Computed values

[r²SCAN] Tb₂RuOsP₂O₂ (#115): nearest-neighbour Tb–O distance = 2.26 angstrom, nearest-neighbour Os–P distance = 2.32 angstrom, nearest-neighbour Ru–P distance = 2.32 angstrom
[r2SCAN+rVV10] TiRuS₃ (#6): mean atomic volume = 16.6 Å³ per atom
[MS-PBEl] Nb₂Pt (#129): ΔEf = -0.42 eV per atom
[rMS-RPBEl] omega-phase titanium, +1% uniaxial strain along [0001]: mean atomic volume = 17.3 Å³ per atom [measured: unstrained Ti (P63/mmc): volume 17.66 Å³/atom (diffraction)]
[r²SCAN] Ti₃TaN (#221): nearest-neighbour Ti–N distance = 2.08 angstrom, nearest-neighbour Ti–Ta distance = 2.94 angstrom
[r²SCAN] Hf₂Ni₄GaAl (#164): R at λ = 450 nm = 44 %, R at λ = 550 nm = 42 %, R at λ = 633 nm = 39 %, R at λ = 650 nm = 41 %
[r2SCAN+U] orthorhombic barium plutonate: mean atomic volume = 16.9 Å³ per atom [measured: volume 16.84 Å³/atom (diffraction)]
[r²SCAN] verbeekite (palladium diselenide): mean atomic volume = 21.0 Å³ per atom [measured: PdSe2 (Pbca): volume 21.20 Å³/atom (diffraction)]
[r2SCAN with HSE06 band edges] Hf₃SiO₈ (#121), chlorine incorporated on the oxygen sublattice, site 8i at 0.2 0.2 0.42 (remark: further charges may be stable): ε(+/0) − Ev = 5.51 eV, Ec − ε(+/0) = 0.81 eV
[r²SCAN] La₁₂ScSn₃ (#123): number of electrons in occupied 5s states per Sn atom = 1.4, Sn 5s-band center vs. EF (occupied states) = -7.08 eV, number of electrons in occupied 5p states per Sn atom = 2.9, Sn 5p-band center vs. EF (occupied states) = -1.86 eV
[r²SCAN] InAlP₂ (#122): electron mass m* in the basal (ab) plane = 0.28 m₀, c-axis electron effective mass = 1.2 m₀
[r²SCAN] K₂YPd₅As₂ (#139): incompressibility = 26 GPa